First-principles data

r²SCAN predicts that a film of YZn on Ge(110) has an interfacial energy γ of -0.97 J/m². r2SCAN + spin-orbit coupling predicts that holes in Cu2CdSnSeS3 (Cm) (remark: The undoped crystal's own electrons and holes change the coefficient by 10 μV/K or more up to 10¹⁸ per cm³ at 300 K, up to 10¹⁹ at 600 K and up to 10²⁰ at 900 K, and the second set's often at heavier doping and lower temperature too. Those values, of which some even have their sign reversed, hang on the gap, and on giving electrons and holes the same relaxation time. r2SCAN usually makes a gap too narrow. HSE06 gives these bands a gap of 0.97 eV) has a thermoelectric power (TEP) at 900 K with doping of 1e+18 per cubic centimetre of -81 uV/K, a thermoelectric power (TEP) at 900 K with doping of 1e+19 per cubic centimetre of -6 uV/K, a thermoelectric power (TEP) at 900 K with doping of 1e+20 per cubic centimetre of 306 uV/K and a thermoelectric power (TEP) at 900 K with doping of 1e+21 per cubic centimetre of 173 uV/K. r²SCAN predicts that the (110) surface of Ba2FeNi2N2 (Cmce) (ending in BaNi over N) has a work function φ of 2.62 eV. r2SCAN+rVV10 shifted to the HSE06 gap gives Cs2OsCl6 (I4/mmm) a calculated absorption threshold measured from the band-gap energy of 0.08 eV, a lowest photon energy with direct absorption coefficient α_dir ≥ 10 μm⁻¹ of 1.79 eV, a linear absorption coefficient (direct transitions, 589 nm) of 0.043 per μm and a maximum theoretical PV efficiency for a 0.5-micrometer-thick absorber (direct absorption only) of 14.4 %. r2SCANh predicts that wolframite-type MgWO4 (P2/c, no. 13) (-2% isotropic strain within the (001) plane) has a calculated E_gap of 4.74 eV. In experiments on MgWO4 (P2/c), the optical gap is 4.17 eV (at an unstated temperature, by ultraviolet–visible spectroscopy, on a sample made by solid-state reaction). r²SCAN gives Ba3MoN4 (Pbca, no. 61) an avg. Bader charge (Ba) of 1.42 e, an avg. Bader charge (Mo) of 2.06 e and an avg. Bader charge (N) of -1.58 e. r²SCAN gives a neutral Ni vacancy in Ni2Ga3 (P-3m1) (Ni-rich) a defect formation enthalpy ΔH_f of 1.22 eV. r²SCAN gives K2Th(AsO4)2 (P21/c, no. 14) a ΔE_hull of 0.0 meV/atom, a crystal binding energy relative to isolated atoms of 5.09 eV atom⁻¹, a ρ_calc of 4.94 g/cm^3 and a formation energy per atom including spin-orbit coupling of -2.316 eV atom⁻¹. r²SCAN predicts that SrZnOSe (Cmc21, no. 36) has a modulus of elasticity in shear of 29.6 GPa, an E of 76.6 GPa, a Poisson's ratio (μ) of 0.29, a ρ_calc of 4.90 g/cm^3, a bulk modulus under hydrostatic loading of 61.4 GPa and a universal elastic anisotropy index of 0.90. r²SCAN predicts that AgPS (Pnma, no. 62) has a dν/dP of the highest-wavenumber mode of 5.9 cm-1/GPa, a γ_i of the highest-frequency mode of 0.67, a minimum of −∂ln ω_i/∂ln V over modes with ω_i ≥ 50 cm-1 of -3.7 and a bulk modulus of elasticity of 59 GPa. r2SCAN, with independent particles predicts that BiPdSe (F-43m, no. 216) has a thin-film extinction coefficient (k) at λ = 193 nm of 1.98, a film refractive index at 193 nm of 1.38 and a thickness needed to block 193 nm light to OD 3 of 55 nm. r²SCAN predicts that Ti(PO4)F (C2/c, no. 15) (for T = 600 K) has a phonon frequency below which 50% of the heat is carried for a grain size of 100 nm of 96 cm-1 and a phonon frequency below which 90% of the heat is carried for a grain size of 100 nm of 388 cm-1. r2SCAN+rVV10 predicts that RbHgPuSe3 (Cmcm, no. 63) has a formation energy per atom of -1.31 eV atom⁻¹. r²SCAN gives Fe6Al5Ge (P2/m) a ρ_calc of 5.85 g/cm^3, a decomposition energy ΔE_d (compound minus competing phases) of 68 meV/atom, a crystal binding energy relative to isolated atoms of 4.30 eV atom⁻¹ and a N(E_F) of 0.41 per eV per atom. r2SCAN+rVV10 gives CdAlBiTe (R3m) a κ_L along a at 300 K (BTE, r2SCAN) of 6.50 W/(m·K), a b-axis κ_l at T = 300 K obtained by solving the BTE with the r²SCAN functional of 6.50 W/(m·K), a r2SCAN BTE lattice thermal conductivity along c at 300 K of 5.76 W/(m·K), a phonon mean free path at which the normalized cumulative κ_L reaches 0.5 (BTE with r2SCAN, T = 300 K) of 89.5 nm, a Tr(κ_L)/3 of the isotopically pure material at 300 K (BTE, r2SCAN functional) of 6.33 W/(m·K) and a four-phonon contribution to the total scattering rate of heat-carrying phonons at 300 K (BTE, r2SCAN) of 27.0 %. r²SCAN predicts that MnCo4Ga3 (R-3m, no. 166) has an elastic stiffness C11 of 306 GPa, an elastic stiffness C12 of 103 GPa, an elastic stiffness C13 of 84.3 GPa, an elastic stiffness C33 of 357 GPa, an elastic stiffness C44 of 66.6 GPa and an elastic stiffness C14 of -44.2 GPa. r2SCAN with HSE06's shift predicts that amorphous Al88Ti12 oxide (remark: a learned potential made the glass) has a calculated Tauc-plot optical bandgap of 4.307 eV and a n (λ = 633 nm) of 1.775. r2SCAN+U+rVV10 predicts that CsRbCoI4 (P21/m, no. 11) has a Co spin moment magnitude (with SOC) of 2.57 μ_B. r²SCAN predicts that MnIrZnGa (F-43m, no. 216) has a free-carrier plasma frequency of 6.21 eV, a root mean square (RMS) electron velocity on the Fermi surface of 8.23 ×10⁵ m/s, a ρ_0λ product of 11.1 ×10⁻¹⁶ Ω m² and a degree of transport spin polarisation of 42 %. HSE predicts that Al on Ti's site in anatase TiO2 (I41/amd) has a total magnetization for charge state q = 0 of 1 μ_B and a total magnetization for charge state q = -1 of 0 μ_B. GGA-PBEsol predicts that GeSi9C2 (Pmm2, no. 25) (uniaxial strain ε = +0.8% along [100]) (remark: without LO-TO splitting) has a highest Γ-point phonon frequency of 602 cm-1. r2SCAN+rVV10 gives amorphous Hf0.58Mg0.42O1.58 (remark: a learned potential made the glass) an optical relative permittivity ε_opt of 3.84 and an ε_static of 17.5. r2SCAN and HSE06 predicts that PdRuF6 (R-3) has a largest ω_LO among the polar modes of 663 cm-1. r²SCAN gives CoNi5Al2 (Amm2, no. 38) an average volume per atom of 11.1 Å³/atom.